Calculated properties

PBEsol+DMFT gives MoSi2-type Al2Fe (I4/mmm, No. 139) an electronic heat capacity coefficient of 0.456 mJ/(mol K²). DFT-r2SCAN predicts that GaMoRu2 (P4/mmm, No. 123) has an E above hull of 30 meV per atom, a cohesive energy per atom of 5.47 eV/atom, a DOS(E_F) of 0.57 per eV per atom, an unrenormalised electronic heat capacity coefficient of 5.36 mJ/(mol K²) and a ρ_calc of 10.9 g/cm3. DFT-r2SCAN predicts that VMg2SbO6 (R3, No. 146) has a phonon entropy at 50 K of 4 J/(mol K), a phonon entropy at 100 K of 24 J/(mol K), a phonon entropy at 200 K of 88 J/(mol K), a phonon entropy at 298 K of 153 J/(mol K), a phonon entropy at 600 K of 300 J/(mol K) and a phonon entropy at 1000 K of 421 J/(mol K). DFT-r2SCAN gives Al3Yb (Pm-3m, No. 221) an E above hull of 0.0 meV per atom, a cohesive energy per atom of 3.59 eV/atom, a DOS(E_F) of 0.46 per eV per atom, an unrenormalised electronic heat capacity coefficient of 4.32 mJ/(mol K²), a ρ_calc of 5.70 g/cm3 and a spin-orbit-corrected formation energy per atom of -0.405 eV/atom. As measured, it has a Sommerfeld coefficient of 40 mJ/(mol K²) (roughly, from the specific heat), a density of 5.683 g/cm³ (X-ray density) and a formation enthalpy of -130 kJ/mol (by direct calorimetry).